We ran PBEsol+DMFT on trigonal Pt2NiTe6 (space group P-31m) and found that its electronic heat capacity coefficient γ is 8.946 mJ/(mol K²).
We ran PBEsol+DMFT on LuCo4Ga (space group F-43m) and found that its electronic heat capacity coefficient γ is 68.46 mJ/(mol K²).
We ran r2SCAN+U on GaWMoO6 (space group Pc) and found that its vibrational entropy (50 K) is 7.2 J/(mol K), its vibrational entropy (100 K) is 32.4 J/(mol K), its vibrational entropy (200 K) is 97.2 J/(mol K), its vibrational entropy (298 K) is 155.7 J/(mol K), its vibrational entropy (600 K) is 288.0 J/(mol K) and its vibrational entropy (1000 K) is 396.9 J/(mol K).
When hexagonal ordered Hf1.5Zr0.5NbN3 (space group P-6m2) is calculated with PBEsol+DMFT, the electronic heat capacity coefficient γ is 5.646 mJ/(mol K²).
We ran PBEsol+DMFT on tetragonal WCo2Al3 (space group P4/mmm) and found that its electronic heat capacity coefficient γ is 16.374 mJ/(mol K²).
When triclinic Ag3(AsO4)2 (space group P-1) is calculated with r²SCAN, the energy above hull is 40 meV/atom, the cohesive energy is 3.62 eV/atom, the states at Fermi level is 0.16 per eV per atom, the unenhanced Sommerfeld coefficient is 4.8 mJ/(mol K²) and the density is 5.48 g/cm³.
We ran self-consistent phonons (a learned potential corrected by r2SCAN+rVV10, on DFT's structure as the potential relaxed it when warm) on triclinic HgGaGeSi4As3 (space group P1) (temperature: 300) and found that its vibrational free energy at 300 K by SCPH in a potential corrected to r2SCAN is -4.7 meV per atom, its vibrational entropy at 300 K by SCPH in a potential corrected to r2SCAN is 296 J/(mol K), its temperature from which it is stable by SCPH in a potential corrected to r2SCAN is 0.0 K and its anharmonicity σ, without zero-point motion, at 300 K by SCPH in a potential corrected to r2SCAN is 0.18.
When cubic TiIrCuIn (space group F-43m) is calculated with PBEsol+DMFT, the electronic heat capacity coefficient γ is 8.584 mJ/(mol K²).
We ran r²SCAN on tetragonal Pd7AuSb2 (space group I4/mmm) and found that its energy above hull is 71 meV/atom, its cohesive energy is 4.02 eV/atom, its states at Fermi level is 0.35 per eV per atom, its unenhanced Sommerfeld coefficient is 8.3 mJ/(mol K²), its density is 11.11 g/cm³ and its formation energy with spin-orbit coupling is -0.290 eV/atom.
When orthorhombic Ba6Ga2Sb (space group Immm) is calculated with r²SCAN, the energy above hull is 60 meV/atom, the cohesive energy is 2.81 eV/atom, the states at Fermi level is 0.42 per eV per atom, the unenhanced Sommerfeld coefficient is 8.91 mJ/(mol K²) and the density is 4.61 g/cm³.
We ran r2SCAN+rVV10 on Cu2HgSnTe4 (space group I-42m) and found that its isochoric heat capacity (50 K) is 97.6 J/(mol K), its isochoric heat capacity (100 K) is 157.6 J/(mol K), its isochoric heat capacity (200 K) is 187.2 J/(mol K), its isochoric heat capacity (298 K) is 193.6 J/(mol K), its isochoric heat capacity (600 K) is 198.4 J/(mol K) and its isochoric heat capacity (1000 K) is 199.2 J/(mol K).
When tetragonal SrLa4Se5 (space group I4/mmm) is calculated with r2SCAN+rVV10, the energy above hull is 15 meV/atom, the cohesive energy is 5.52 eV/atom, the states at Fermi level is 0.52 per eV per atom, the unenhanced Sommerfeld coefficient is 12.3 mJ/(mol K²) and the density is 6.07 g/cm³.
When tetragonal YRhPdGe2 (space group P4/nmm) is calculated with r²SCAN, the energy above hull is 24 meV/atom, the cohesive energy is 5.16 eV/atom, the states at Fermi level is 0.36 per eV per atom, the unenhanced Sommerfeld coefficient is 4.30 mJ/(mol K²) and the density is 8.24 g/cm³.
We ran r²SCAN on Sc2Cr4Ge5 (space group Ibam) and found that its cohesive energy is 4.13 eV/atom, its states at Fermi level is 0.43 per eV per atom, its unenhanced Sommerfeld coefficient is 11.1 mJ/(mol K²) and its density is 6.29 g/cm³.
We ran r²SCAN on orthorhombic Ta4NbMo3 (space group Pmmm) and found that its energy above hull is 23 meV/atom, its cohesive energy is 7.03 eV/atom, its states at Fermi level is 0.92 per eV per atom, its unenhanced Sommerfeld coefficient is 17.44 mJ/(mol K²), its density is 13.52 g/cm³ and its formation energy with spin-orbit coupling is -0.145 eV/atom.
We ran r²SCAN on triclinic CuWO4 (space group P-1) and found that its isochoric heat capacity (50 K) is 19.2 J/(mol K), its isochoric heat capacity (100 K) is 48.0 J/(mol K), its isochoric heat capacity (200 K) is 88.2 J/(mol K), its isochoric heat capacity (298 K) is 110.4 J/(mol K), its isochoric heat capacity (600 K) is 136.2 J/(mol K) and its isochoric heat capacity (1000 K) is 144.6 J/(mol K).
When hexagonal Zr5TiAl3 (space group P6_3/mcm) is calculated with r²SCAN, the energy above hull is 24 meV/atom, the cohesive energy is 5.26 eV/atom, the states at Fermi level is 0.76 per eV per atom, the unenhanced Sommerfeld coefficient is 16.20 mJ/(mol K²) and the density is 5.37 g/cm³.
When tetragonal VPtGa (space group I4mm) is calculated with PBEsol+DMFT, the electronic heat capacity coefficient γ is 8.031 mJ/(mol K²).
When rock-salt CsBr (space group Fm-3m) is calculated with DFT-LDA, the mean linear thermal expansion coefficient at 300 K is 26.58 10⁻⁶/K, the mean Grüneisen parameter at 300 K is 1.408, the heat capacity at constant pressure at 300 K is 51.10 J/(mol K) and the entropy at 298.15 K is 112.10 J/(mol K). In the lab, CsBr (Pm-3m) shows a linear thermal expansion coefficient of 47.9 10⁻⁶/K (293 to 323 K), a Grüneisen parameter of 1.93 (298.15 K, thermodynamic), a heat capacity of 51.8 J/(mol K) (298 K) and a standard entropy of 113.05 J/(mol K) (298 K).
When tetragonal HfIr3Al2 (space group P4/mmm) is calculated with r²SCAN, the energy above hull is 12 meV/atom, the cohesive energy is 6.87 eV/atom, the states at Fermi level is 0.23 per eV per atom, the unenhanced Sommerfeld coefficient is 3.24 mJ/(mol K²), the density is 15.27 g/cm³ and the formation energy with spin-orbit coupling is -1.031 eV/atom.
We ran r²SCAN on hexagonal Ta2V3Sn (space group P6_3/mmc) and found that its energy above hull is 57 meV/atom, its cohesive energy is 5.61 eV/atom, its states at Fermi level is 1.26 per eV per atom, its unenhanced Sommerfeld coefficient is 17.82 mJ/(mol K²), its density is 10.95 g/cm³ and its formation energy with spin-orbit coupling is -0.085 eV/atom.
When Rb3YU2S6 (space group C2/m) is calculated with r2SCAN+rVV10, the energy above hull is 3 meV/atom, the cohesive energy is 5.00 eV/atom, the states at Fermi level is 0.10 per eV per atom, the unenhanced Sommerfeld coefficient is 2.9 mJ/(mol K²), the density is 5.00 g/cm³ and the formation energy with spin-orbit coupling is -1.876 eV/atom.
We ran PBEsol+DMFT on tetragonal SmCr2Si2 (space group I4/mmm) and found that its electronic heat capacity coefficient γ is 35.785 mJ/(mol K²).
We ran r2SCAN+rVV10 on rhombohedral LaMo6Te8 (space group R-3) and found that its energy above hull is 27 meV/atom, its cohesive energy is 4.53 eV/atom, its states at Fermi level is 0.63 per eV per atom, its unenhanced Sommerfeld coefficient is 22.4 mJ/(mol K²), its density is 7.65 g/cm³ and its formation energy with spin-orbit coupling is -0.502 eV/atom.
We ran r²SCAN on orthorhombic LiLu2S3 (space group Immm) and found that its energy above hull is 0.0 meV/atom, its cohesive energy is 5.28 eV/atom, its states at Fermi level is 0.24 per eV per atom, its unenhanced Sommerfeld coefficient is 3.36 mJ/(mol K²) and its density is 6.56 g/cm³.
We ran PBEsol+DMFT on tetragonal Co2AlSiGe2 (space group P-4m2) and found that its electronic heat capacity coefficient γ is 8.640 mJ/(mol K²).
We ran r²SCAN on orthorhombic Pd2AuIn (space group Pmma) and found that its energy above hull is 49 meV/atom, its cohesive energy is 3.93 eV/atom, its states at Fermi level is 0.25 per eV per atom, its unenhanced Sommerfeld coefficient is 2.32 mJ/(mol K²), its density is 13.02 g/cm³ and its formation energy with spin-orbit coupling is -0.429 eV/atom.
When monoclinic TiRhSi (space group P2_1/m) is calculated with r²SCAN, the energy above hull is 15 meV/atom, the cohesive energy is 5.94 eV/atom, the states at Fermi level is 0.59 per eV per atom, the unenhanced Sommerfeld coefficient is 4.17 mJ/(mol K²) and the density is 6.92 g/cm³.
When monoclinic ScTe2 (space group C2/m) is calculated with r2SCAN+rVV10, the energy above hull is 80 meV/atom, the cohesive energy is 4.20 eV/atom, the states at Fermi level is 0.15 per eV per atom, the unenhanced Sommerfeld coefficient is 1.02 mJ/(mol K²), the density is 6.28 g/cm³ and the formation energy with spin-orbit coupling is -1.117 eV/atom.
When cubic SrRuO3 (space group Pm-3m) is calculated with PBEsol+DMFT, the electronic heat capacity coefficient γ is 38.710 mJ/(mol K²). Measurements on SrRuO3 (Pnma) find a Sommerfeld coefficient of 30 mJ/(mol K²) (from 1 to 7 K, by relaxation calorimetry, on a polycrystal).
We ran r²SCAN on Zn2SnSiN4 (space group I-4) and found that its vibrational entropy (50 K) is 7.2 J/(mol K), its vibrational entropy (100 K) is 32.0 J/(mol K), its vibrational entropy (200 K) is 86.4 J/(mol K), its vibrational entropy (298 K) is 135.2 J/(mol K), its vibrational entropy (600 K) is 248.0 J/(mol K) and its vibrational entropy (1000 K) is 342.4 J/(mol K).
When tetragonal MnGaSi(001) (space group I4/mmm) (9.2 Å film) is calculated with PBEsol+DMFT, the electronic heat capacity coefficient γ is 5.013 mJ/(mol K²).